DFT results

Task: estimate the r²SCAN+rVV10 with HSE06 band edges result for PtTe/ML GaSe (remark: this method failed a lab check: a barrier's change between two contacts, against spectra).
Answer: barrier height Φ_Bn 1.32 eV and barrier height Φ_Bp 1.67 eV

Task: estimate the r²SCAN+rVV10 result for Ba3LaInS6 (#167).
Answer: root-mean-square displacement of Ba along one axis at 0 K 0.040 Å, root-mean-square displacement of La along one axis at 0 K 0.036 Å, root-mean-square displacement of In along one axis at 0 K 0.038 Å and root-mean-square displacement of S along one axis at 0 K 0.054 Å

Q: What does HSE06+BSE give for SrNbNO2 (#99)?
A: The binding energy E_b of the lowest-energy direct exciton is 0.366 eV and the n_BSE(589 nm) is 2.316.

Task: estimate the r²SCAN+rVV10 result for CsAmSe2 (#166).
Answer: modulus of the Am atomic spin moment with SO coupling 5.80 μ_B and net spin moment μ_S from a spin-orbit calculation 5.85 μB per formula unit

Measurements on Al2O3 (R-3c) find a bulk modulus of 239 GPa (powder, X-ray diffraction under hydrostatic compression).
Task: estimate the PBEsol result for alumina (Al2O3) (#194).
Answer: compression modulus 222 GPa

Q: What does HSE06 + SOC give for electrons in KSbB2O6 (Cc)?
A: The thermoelectric power at room temperature and a carrier density of 1e+18 cm⁻³ is -434 μV/K, the thermoelectric power at room temperature and a carrier density of 1e+19 cm⁻³ is -241 μV/K, the thermoelectric power at room temperature and a carrier density of 1e+20 cm⁻³ is -85 μV/K and the thermoelectric power at room temperature and a carrier density of 1e+21 cm⁻³ is -21 μV/K.

Task: estimate the r²SCAN+rVV10 result for CsLiNpSe3 (#63).
Answer: Li–Se nearest-neighbor distance 2.52 Å, Np–Se nearest-neighbor distance 2.84 Å and Cs–Se nearest-neighbor distance 3.61 Å

Task: estimate the HSE06 result for a configurationally random alloy of Al0.1Ga1.9Se3 (#9).
Answer: computed E_gap with SO coupling 2.10 eV and computed band-gap bowing 0.35 eV

Q: What does PBEsol give for K3LuH2F4 (C2/m) (remark: doubtful)?
A: The hole effective mass m_h* harmonically averaged over directions is 1.630 m_0.

Q: What does PBEsol give for ZnGa2SeS3 (#8)?
A: The enthalpy of formation is -0.72 eV atom⁻¹.

Task: estimate the r²SCAN shifted to the HSE06 gap + SOC result for K2(N3)I (P4/mbm).
Answer: n_∞ 1.77, ion-clamped dielectric constant 3.13, refractive index at 589 nm 1.81, long-wavelength Δn 0.209, Δn(589 nm) 0.234 and Abbe no. 27

Task: estimate the r2SCAN result for the (001) surface of Cu3Ti2TaO8 (P2/m).
Answer: surface energy γ 0.67 J/m²

Task: estimate the WC result for calcium metaborate (CaB2O4) (#66).
Answer: computed electronic band gap 5.61 eV

Task: estimate the r2SCAN result for MgGa2SnO6 (Pna21).
Answer: computed electronic band gap 3.00 eV

Task: estimate the PBE0 result for the Mg_Zn–Li_Zn complex in wurtzite zinc oxide (#186).
Answer: ε(0/−) − E_v 0.50 eV

Q: What does r²SCAN with HSE06 band edges give for Se vacancy in RuPSe (P21/c) (in the growth that favours it most)?
A: The defect formation energy at the valence band maximum (q = -2) is 4.47 eV.